Crystal	Space group	Case	Theory	Result	expt.
sodium monoxide (Na$_{2}$O)	Fm$\bar{3}$m, No. 225	-	PBEsol	isotropic shear modulus μ (Hill approximation) 31.84 GPa; VRH Young's modulus 78.42 GPa; c$_{11}$ 107.4 GPa; c$_{12}$ 19.30 GPa; c$_{44}$ 25.57 GPa; maximum zone-centre phonon frequency ω$_{max}$ of the modelled cell 350.9 cm-1	-
Ga$_{2}$AlP$_{2}$Sb	P3m1, No. 156	-	PBEsol	isotropic shear modulus μ (Hill approximation) 39.38 GPa; VRH Young's modulus 99.57 GPa; c$_{11}$ 128.0 GPa; c$_{12}$ 45.39 GPa; c$_{13}$ 35.88 GPa; c$_{33}$ 143.4 GPa	-
Ga3AlP4	P-4m2	-	PBEsol	isotropic shear modulus μ (Hill approximation) 51.15 GPa; VRH Young's modulus 127.9 GPa; c$_{11}$ 162.6 GPa; c$_{12}$ 31.67 GPa; c$_{13}$ 61.66 GPa	-
NbRuPtTi	P4mm, No. 99	-	PET-MAD-S 1.6 (machine-learned potential)	isotropic shear modulus μ (Hill approximation) 56.68 GPa; VRH Young's modulus 154.5 GPa; c$_{11}$ 247.3 GPa; c$_{12}$ 136.4 GPa; c$_{13}$ 165.3 GPa; c$_{33}$ 273.1 GPa	-
carobbiite (potassium fluoride)	-	at a pressure of 15 GPa	PBEsol	isotropic shear modulus μ (Hill approximation) 23.35 GPa; VRH Young's modulus 65.00 GPa; c$_{11}$ 226.0 GPa; c$_{12}$ 37.34 GPa; c$_{44}$ 4.04 GPa	KF (Fm-3m) at ambient pressure: Young's modulus 41 GPa; KF (NaCl type, Fm-3m) at ambient pressure: C11 64.8 GPa (single crystal, 300 K, adiabatic); KF (cubic, Fm-3m) at ambient pressure: C12 15.2 GPa (single crystal, 295 K), C44 12.5 GPa (single crystal, 298 K); KF (rock salt, Fm-3m) at ambient pressure: shear modulus 16.88 GPa (298 K, Hill average of single-crystal constants, ultrasonic pulse)
TaNbSi	P3m1, No. 156	-	PET-OMAD-S (machine-learned potential)	isotropic shear modulus μ (Hill approximation) 54.26 GPa; VRH Young's modulus 146.8 GPa; c$_{11}$ 230.4 GPa; c$_{12}$ 103.8 GPa; c$_{13}$ 145.0 GPa; c$_{33}$ 275.9 GPa	-
ordered Ta$_{1.5}$Nb$_{1.5}$In	Pmm2, No. 25	-	MACE-MPA-0 (machine-learned potential)	isotropic shear modulus μ (Hill approximation) 48.17 GPa; VRH Young's modulus 126.8 GPa	-
ordered Ge$_{0.25}$Si$_{0.75}$	P$\bar{4}$m2, No. 115	-	PET-OMAD-S (machine-learned potential)	isotropic shear modulus μ (Hill approximation) 47.98 GPa; VRH Young's modulus 120.5 GPa; c$_{11}$ 154.5 GPa; c$_{12}$ 33.88 GPa; c$_{13}$ 59.10 GPa; c$_{33}$ 128.1 GPa	-
B1 caesium bromide	-	-	PBEsol	isotropic shear modulus μ (Hill approximation) 5.71 GPa; VRH Young's modulus 14.88 GPa; c$_{11}$ 29.99 GPa; c$_{12}$ 3.85 GPa; c$_{44}$ 3.03 GPa	CsBr (cubic, Pm-3m): shear modulus 8.8 GPa (293 K, polycrystal average from single-crystal data), Young's modulus 23 GPa (293 K, polycrystal average from single-crystal data)
ScInN2	R-3m	-	PET-OMAD-S (machine-learned potential)	isotropic shear modulus μ (Hill approximation) 102.8 GPa; VRH Young's modulus 258.6 GPa; c$_{11}$ 353.4 GPa; c$_{12}$ 110.0 GPa; c$_{13}$ 87.65 GPa; c$_{33}$ 328.9 GPa	-
B2 TiRu	Pm-3m	-	PET-OMAD-S (machine-learned potential)	isotropic shear modulus μ (Hill approximation) 103.1 GPa; VRH Young's modulus 265.0 GPa; c$_{11}$ 396.4 GPa; c$_{12}$ 110.9 GPa; c$_{44}$ 82.69 GPa; ν$_{H}$ 0.286	-
NbCuRhAl	P4mm, No. 99	-	PET-OMat-S (machine-learned potential)	isotropic shear modulus μ (Hill approximation) 79.82 GPa; VRH Young's modulus 206.5 GPa; c$_{11}$ 272.8 GPa; c$_{12}$ 95.29 GPa; c$_{13}$ 138.9 GPa; c$_{33}$ 210.0 GPa	-
ordered Sn$_{0.5}$Ge$_{0.5}$S$_{0.5}$Se$_{0.5}$	R3m, No. 160	(0001) biaxial strain, ε = -1.5%	PBEsol	isotropic shear modulus μ (Hill approximation) 32.22 GPa; VRH Young's modulus 79.56 GPa; c$_{11}$ 107.3 GPa; c$_{12}$ 26.20 GPa; c$_{13}$ 35.19 GPa; c$_{33}$ 57.47 GPa	-
CuAu-I ordered InGaAs2	P-4m2	-	PET-OMAD-S (machine-learned potential)	isotropic shear modulus μ (Hill approximation) 28.83 GPa; VRH Young's modulus 74.15 GPa; c$_{11}$ 103.5 GPa; c$_{12}$ 23.87 GPa; c$_{13}$ 44.81 GPa; c$_{33}$ 85.25 GPa	-
magnesium monoxide (MgO)	-	-	r2SCAN	isotropic shear modulus μ (Hill approximation) 138.1 GPa; VRH Young's modulus 326.4 GPa; c$_{11}$ 320.4 GPa; c$_{12}$ 96.05 GPa; c$_{44}$ 158.7 GPa	shear modulus 130.8 GPa (periclase, single crystal, 298 K, Hill average from single-crystal moduli), Young's modulus 310 GPa (ceramic, typical value), C11 289.2 GPa (single crystal, 298 K), C12 99.6 GPa (rocksalt (cubic periclase), single crystal, 300 K, Brillouin light scattering), C44 148 GPa (periclase, single crystal, 298 K)
ordered Sc$_{0.5}$Ga$_{0.5}$N	R$\bar{3}$m, No. 166	(0001) biaxial strain, ε = -0.5%	PBEsol	isotropic shear modulus μ (Hill approximation) 110.5 GPa; VRH Young's modulus 285.2 GPa; c$_{11}$ 443.6 GPa; c$_{12}$ 144.4 GPa; c$_{13}$ 107.1 GPa	-
sinoite (disilicon dinitride oxide)	-	at a pressure of 12 GPa	PET-OMAD-S (machine-learned potential)	isotropic shear modulus μ (Hill approximation) 92.79 GPa; VRH Young's modulus 218.8 GPa; ν$_{H}$ 0.179; longitudinal sound speed in the polycrystalline material 8.701 km/s; transverse elastic wave velocity in the polycrystal 5.442 km/s; elastic-constant Debye temperature T$_{D}$ 812.0 K	Si2N2O (Cmc21) at ambient pressure: shear modulus 90.6 GPa (polycrystal, 100% dense, ultrasonic pulse-echo overlap and resonance), Young's modulus 220 GPa (ceramic, hot-pressed), Poisson's ratio 0.2 (ceramic, hot-pressed)
defect chalcopyrite zinc selenogallate	-	-	PET-OMAD-S (machine-learned potential)	isotropic shear modulus μ (Hill approximation) 26.92 GPa; VRH Young's modulus 66.19 GPa; c$_{11}$ 60.56 GPa; c$_{12}$ 27.43 GPa; c$_{13}$ 30.66 GPa; c$_{33}$ 69.90 GPa	-
ordered NiGe$_{0.25}$Si$_{0.75}$	R3, No. 146	-	PET-OMAD-S (machine-learned potential)	isotropic shear modulus μ (Hill approximation) 35.32 GPa; VRH Young's modulus 99.05 GPa; c$_{11}$ 234.0 GPa; c$_{12}$ 136.4 GPa; c$_{13}$ 141.7 GPa; c$_{33}$ 211.8 GPa	-
NaMgP	P4/nmm, No. 129	-	PBEsol	isotropic shear modulus μ (Hill approximation) 23.51 GPa; VRH Young's modulus 58.90 GPa; c$_{11}$ 88.26 GPa; c$_{12}$ 6.56 GPa; c$_{13}$ 23.26 GPa	-
Na7LiS4	P-43m	-	PET-OMAD-S (machine-learned potential)	isotropic shear modulus μ (Hill approximation) 15.73 GPa; VRH Young's modulus 40.27 GPa; maximum zone-centre phonon frequency ω$_{max}$ of the modelled cell 277.0 cm-1; Li$_{2}$S–Na$_{2}$S mixing energy (Fm$\bar{3}$m endmembers as reference) 23.02 meV per atom; ν$_{H}$ 0.280; longitudinal sound speed in the polycrystalline material 5.266 km/s	-
ScTi$_{6}$W	P$\bar{6}$m2, No. 187	-	PET-OMAD-S (machine-learned potential)	isotropic shear modulus μ (Hill approximation) 39.68 GPa; VRH Young's modulus 107.2 GPa; c$_{11}$ 176.7 GPa; c$_{12}$ 92.61 GPa; c$_{13}$ 86.49 GPa; c$_{33}$ 197.3 GPa	-
HfTaC2	P4/nmm	-	MACE-MPA-0 (machine-learned potential)	isotropic shear modulus μ (Hill approximation) 229.5 GPa; VRH Young's modulus 559.4 GPa; c$_{11}$ 632.3 GPa; c$_{12}$ 210.0 GPa; c$_{13}$ 152.2 GPa; c$_{33}$ 690.2 GPa	HfTaC2 (alloy, Fm-3m): Young's modulus 549 GPa (95.7% dense)
rock-salt silver monobromide	Fm$\bar{3}$m, No. 225	-	GFN1-xTB (tight binding)	isotropic shear modulus μ (Hill approximation) 10.84 GPa; VRH Young's modulus 30.51 GPa; c$_{11}$ 85.37 GPa; c$_{12}$ 39.50 GPa; c$_{44}$ 6.22 GPa; ν$_{H}$ 0.407	shear modulus 9 GPa (rocksalt), Young's modulus 25.3 GPa, C11 56.3 GPa (rock-salt, single crystal, 300 K), C12 33 GPa (single crystal, 293 K, ultrasonic), C44 7.2 GPa (300 K), Poisson's ratio 0.399